Crystal	Symmetry	Case	observed	Functional	Remark	Result
Ag₃VS₄	I-42m	-	-	r2SCAN+rVV10, harmonic	-	r2SCAN frequency of the lowest optical mode at Γ (negative values denote imaginary frequencies) 16 cm^-1; max. phonon frequency at q = 0 (r2SCAN, without NAC) 445 cm^-1; lowest cell-doubling phonon frequency (r2SCAN, negative if imaginary) 3 cm^-1; r2SCAN most negative phonon frequency (0 if no imaginary modes) 0 cm^-1; highest phonon frequency calculated with r2SCAN 481 cm^-1; mean vibrational frequency from the r²SCAN functional 184 cm^-1
Hf₂Zr₄S₃	P-1	-	-	AM05	doubtful: it includes the strain energy of another functional's geometry	ΔEf -1.08 eV/atom
KGaBiSb₂As	Pnma	-	-	r2SCAN+rVV10	-	ΔEf -0.34 eV/atom
SiP₂Se₆	R3	-	-	hybrid DFT (HSE06)	-	calculated lowest direct bandgap 1.86 eV; calculated band gap with SOC 1.76 eV
Nb₄C₂SbAs	P-6m2	-	-	DFT (r2SCAN)	-	EFG tensor eigenvalue Vzz for C 0.27 ×10²¹ V/m²; EFG asymmetry parameter η at the C site 0.00; EFG tensor eigenvalue Vzz for Sb -16.6 ×10²¹ V/m²; EFG asymmetry parameter η at the Sb site 0.00; absolute value of the nuclear quadrupole coupling constant of antimony 218 MHz; Sb NQR frequency ν_NQR (highest line) 65.4 MHz
La₂Y₄Sn₃O₂	I4/mmm	-	-	DFT (r2SCAN)	-	shear elastic modulus 43.8 GPa; Young modulus 110 GPa; negative ratio of transverse to axial strain 0.25; mass per unit volume 5.99 g/cc; inverse volume compressibility 74.0 GPa; universal anisotropy index A^U 0.39
A15 V₃Au	-	+2% axial strain in the [110] direction	unstrained V3Au (Pm-3m): volume = 15.57 Å³/atom (diffraction)	CHGNet 0.3.0 (machine-learned potential)	-	volume per atom 14.6 Å³/atom
BaAg₂Zn₃	P6/mmm	-	-	DFT (r2SCAN)	-	spectral reflectance R(λ) at 450 nm 71 %; spectral reflectance R(λ) at 550 nm 73 %; spectral reflectance R(λ) at 633 nm 72 %; spectral reflectance R(λ) at 650 nm 72 %